Simulation summary

Crystal; Space group; System; Theory; Remark; Result; measured
tetragonal Sn₄Pt₃NiBa₂; P4̄m2; -; DFT-r2SCAN; -; "interband ε2 (3 eV) 6.1; interband ε2 (5 eV) 8.8"; -
gray As; R-3m; -; optB86b-vdW; -; "density 5.68 g/cm³; energy above competing phases 0 meV/atom; states at Fermi level 0.08 per eV per atom"; density 5720 kg/m³ (gray, rhombohedral, 293 K)
orthorhombic scandium(III) telluride; Immm; -; DFT-r2SCAN; -; volume 31 Å³/atom; Sc2Te3 (Fddd): volume 29.41 Å³/atom (298 K, diffraction)
tetragonal MgAg₆S₄; P4₂/nmc; -; DFT-r2SCAN; -; "electron density of states mass 0.26 m_e; effective density of conduction states at 300 K 3.4e+18 per cm³; distance to the next conduction band 1.22 eV; hole mass 0.93 m_e; hole density of states mass 1.6 m_e; effective density of valence states at 300 K 4.9e+19 per cm³"; -
cubic Cu₃Er₃Sb₄; I4̄3d; -; HSE06 with spin-orbit coupling where it matters, averaged at 300 K, over all directions; without spin-orbit coupling; mean hole mass in HSE06 0.74 mₑ; -
α-quartz SiO2; P3221; Mg on Si's site next to interstitial H; DFT-HSE06; the host may rearrange around Mg_Si–H_i(+1); "transition level above valence band (+1/0) 1.56 eV; transition level below conduction band (+1/0) 6.22 eV"; -
TiZnMg2; P4/mmm; -; DFT-PBEsol; -; bulk modulus 70 GPa; -
monoclinic PtHf₆C₄; C2/m; -; DFT-r2SCAN; -; computed band gap 0.0 eV; -